Simulation summary

AlBNSb (R3m, no. 160)
functional: DFT-PBEsol
entropy at 298.15 K: 72.04 J/(mol K)

CdZnSSe (P3m1, no. 156)
functional: PET-OMAD-S (machine-learned potential)
entropy at 298.15 K: 146.56 J/(mol K)

hcp Mg (P6_3/mmc, no. 194)
functional: DFT-PBEsol
entropy at 298.15 K: 31.52 J/(mol K)
experiment: standard entropy = 7.77 cal/(mol K) (298 K, heat capacity integration)

WVN2 (P-6m2)
functional: DFT-PBEsol
entropy at 298.15 K: 61.64 J/(mol K)

TlYS2 (R-3m, no. 166)
functional: PET-OMAD-S (machine-learned potential)
entropy at 298.15 K: 158.12 J/(mol K)

ordered Ga0.75Al0.25P (R3m, no. 160)
functional: PET-OMAD-S (machine-learned potential)
entropy at 298.15 K: 50.90 J/(mol K)

AlB2-type TaB2 (P6/mmm), at 9 GPa
functional: DFT-PBEsol
entropy at 298.15 K: 45.18 J/(mol K)
experiment: TaB2 (P6/mmm) at ambient pressure: standard entropy = 44.4 J/(mol K) (298 K)

SrGaGeH (P3m1, no. 156)
functional: DFT-PBEsol
entropy at 298.15 K: 114.32 J/(mol K)

SnSi2 (P3m1, no. 156)
functional: PET-OMAD-S (machine-learned potential)
entropy at 298.15 K: 85.74 J/(mol K)

AgAlO2 (P6_3/mmc, no. 194)
functional: DFT-PBEsol
entropy at 298.15 K: 71.92 J/(mol K)

Ag3Sn (Pm-3m, no. 221)
functional: DFT-PBEsol
remark: doubtful
entropy at 298.15 K: 184.68 J/(mol K)
experiment: Ag3Sn (Pmmn): standard entropy = 187.5 J/(mol K) (298.15 K, solid-state EMF at 327-427 K)

GaAl2As3 (P3m1)
functional: PET-OMAD-S (machine-learned potential)
entropy at 298.15 K: 181.14 J/(mol K)